compound & method & cell volume V [Å³] \\
\hline
PrNi (Cmcm, 8 atoms per cell, diffraction) & experiment & 176.5 \\
ScCoGe2 (Pbam, 48 atoms per cell, diffraction) & experiment & 738.5 \\
SiO2 (β-cristobalite, Fd-3m, Z = 8, 523 K) & experiment & 359.4 \\
C5H4FO (P-1, 44 atoms per cell, 218 K, diffraction) & experiment & 412.4 \\
EuAg5 (CaCu5 type, P6/mmm, Z = 1, powder) & experiment & 127 \\
ErCu2In (MnCu2Al type, Fm-3m, Z = 4) & experiment & 285 \\
C9H8N4 (P42/n, 42 atoms per cell, 130 K, diffraction) & experiment & 468.1 \\
ZnH8SO8 (P21/c, 72 atoms per cell, diffraction) & experiment & 633.2 \\
LaCuSeO (P4/nmm, 8 atoms per cell, powder, X-ray diffraction) & experiment & 145.5 \\
HgI2 (P42/nmc, Z = 2) & experiment & 237.6 \\
RbI (fcc, Fm-3m, Z = 4, 298 K) & experiment & 395.8 \\
Y2O3 (bixbyite, Ia-3, Z = 16, phase in directionally solidified NiO-Y2O3 eutectic, X-ray diffraction) & experiment & 1191 \\